rutile SnO2 (space group P42/mnm), -2.25% biaxial strain in the (100) plane; HSEsol; theoretical direct band gap: 3.085 eV; vs experiment: unstrained SnO2 (P42/mnm): band gap = 3.6 eV (300 K, optical)